Calculated properties

| Formula | Symmetry | System | Theory | Remark | Result | experiment |
|---|---|---|---|---|---|---|
| MgTa$_5$Ir$_6$ | Immm, #71 | - | r2SCAN | - | real part of the dielectric function at 633 nm 12; imaginary relative permittivity (2nk) at 633 nm 32 | - |
| wurtz-stannite Ag$_2$CdSiS$_4$ | - | - | a hybrid's calculation of manganese's light (HSE06 ΔSCF on r2SCAN+U's structure, scaled to measurement) | - | E$_{em}$(Mn²⁺) 2.14 eV | - |
| MnOF | P4$_1$2$_1$2, #92 | - | r2SCAN+U | - | average manganese spin moment with its induced spin polarisation included 4 μB | - |
| Cs2RbYF6 | P-1 | - | r2SCAN | - | energy above the convex hull 0.0 meV atom⁻¹; energy of cohesion 4.73 eV atom⁻¹; density ρ 4.14 g/cm³ | - |
| ZrSnO$_4$ | I4$_1$md, #109 | - | HSE06 | - | theoretical band gap 4.02 eV | - |
| Rb$_3$PO$_3$S | R3c, #161 | - | r2SCAN shifted to the HSE06 gap | - | direct absorption onset at α = 1 μm⁻¹ 4.94 eV; theoretical absorption onset energy minus bandgap 0.27 eV; direct absorption onset at α = 10 μm⁻¹ 6.01 eV; direct optical absorption coefficient α at λ = 589 nm 0.00 per μm; ideal PCE at 0.5 μm absorber thickness (direct transitions only) 0.0 % | - |
| Pb$_2$O$_3$ | P2$_1$/c, #14 | - | r2SCAN | - | length of lattice vector a 7.601 Å; unit-cell parameter b 5.673 Å; c lattice constant 7.877 Å; density ρ 9.824 g/cm³; mean nearest-neighbour distance 2.182 Å; conventional-cell β 113.0 ° | density = 10.05 g/cm³ (298 K) |
| (0001)-oriented TlBiTe$_2$ surface | R$\bar{3}$m, #166 | - | r2SCAN | - | surface ionization energy 4.29 eV | - |
| CdO | Pm-3m | at 6 GPa | LDA | - | volume 11.1 A^3/atom | CdO (Fm-3m) at ambient pressure: volume = 12.94 Å³/atom (diffraction) |
| Pt12Ga3Si | P4/mmm | - | r2SCAN | - | unscreened plasma energy of the conduction electrons 3.28 eV; unscreened plasma energy (minimum over polarisation directions) 3.22 eV; position of the lowest plasmon resonance 21.24 eV; solar absorptance of an opaque sample 41 %; luminous transmittance of a 10 nm thick film 9 %; energy width ΔE of the hyperbolic window 0.00 eV | - |
| Ag$_2$SeF$_6$ | P4$_2$/mnm, #136 | - | r2SCAN | - | effective mass of electrons 1.80 m_0 | - |
| ordered Ga$_{0.5}$Al$_{0.5}$O | R$\bar{3}$m, #166 | - | Boltzmann equation in r2SCAN | without scattering by electrons | lattice thermal conductivity anisotropy κ$_{max}$/κ$_{min}$ at 300 K (r2SCAN) 2.02; lowest directional κ$_L$ at 300 K (r2SCAN) 22.74 W/m-K; mean κ$_{lat}$ at T = 300 K obtained by solving the phonon Boltzmann equation with r2SCAN force constants 38.14 W/m-K | - |